Simulation summary

Q: What does r2SCAN meta-GGA give for cubic perovskite CsCaF3 (#221)?
A: The cell volume per atom is 18.5 Å^3/atom.

Task: estimate the r2SCAN meta-GGA result for SrFe2Se4 (I4/m).
Answer: cell volume per atom 25.6 Å^3/atom

Experiment gives K2SnCl6 (Fm-3m) a volume of 27.45 Å³/atom (diffraction).
Q: What does r2SCAN+rVV10 give for cubic K2SnCl6 (#225)?
A: The cell volume per atom is 26.8 Å^3/atom.

Measurements on Cu2HgI4 (P-42m) find a volume of 32.40 Å³/atom (diffraction).
Task: estimate the DFT (PBEsol) result for Cu2HgI4 (P-42m).
Answer: cell volume per atom 32.1 Å^3/atom

Task: estimate the r2SCAN meta-GGA result for cubic Pd2CdIn (#225).
Answer: cell volume per atom 17.1 Å^3/atom

Experimentally, CuAl (C2/m) has a volume of 14.03 Å³/atom (diffraction).
Task: estimate the MACE-MPA-0 (machine-learned potential) result for tetragonal CuAl (#123) (remark: doubtful: it relaxed to a cell whose proportions differ from the given one's by over 8%).
Answer: cell volume per atom 13.4 Å^3/atom

When unstrained Au5Sn (R32) is measured, the volume is 17.88 Å³/atom (diffraction).
Task: estimate the MACE-MPA-0 (machine-learned potential) result for rhombohedral Au5Sn (#155) (ε_[0001] = +2.4%, uniaxial).
Answer: cell volume per atom 19.1 Å^3/atom

Q: What does PET-OMAD-S (machine-learned potential) give for tetragonal TaTiC2 (#123)?
A: The cell volume per atom is 10.4 Å^3/atom.

Measurements on Sr2Cu3O4Br2 (I4/mmm) find a volume of 18.22 Å³/atom (diffraction).
Q: What does DFT (PBE) give for tetragonal Sr2Cu3O4Br2 (#139)?
A: The cell volume per atom is 19.1 Å^3/atom.

Q: What does DFT (PBEsol) give for rhombohedral Li3Ru2CuSi2 (#166)?
A: The cell volume per atom is 12.6 Å^3/atom.

Q: What does r2SCAN meta-GGA give for tetragonal Ca7Mg5Te4O24 (#81)?
A: The cell volume per atom is 11.6 Å^3/atom.

In experiments on Tl2PdCl4 (P4/mmm), the volume is 31.39 Å³/atom (diffraction).
Task: estimate the r2SCAN+rVV10 result for tetragonal Tl2PdCl4 (#123).
Answer: cell volume per atom 29.6 Å^3/atom

In experiments on MgIn (P4/mmm), the volume is 23.03 Å³/atom (diffraction).
Q: What does r2SCAN meta-GGA give for CuAu-type MgIn?
A: The cell volume per atom is 22.7 Å^3/atom.

Q: What does r2SCAN+rVV10 give for trigonal MgIn2Te3 (#156)?
A: The cell volume per atom is 35.4 Å^3/atom.

Measurements on unstrained NiSb (P63/mmc) find a volume of 17.22 Å³/atom (diffraction).
Task: estimate the DFT (PBEsol) result for breithauptite (NiSb) (#194) (under biaxial strain of -1% in the (0001) plane).
Answer: cell volume per atom 16.7 Å^3/atom

Task: estimate the r2SCAN+U result for triclinic Li2Fe3Te2O12 (#1).
Answer: cell volume per atom 10.9 Å^3/atom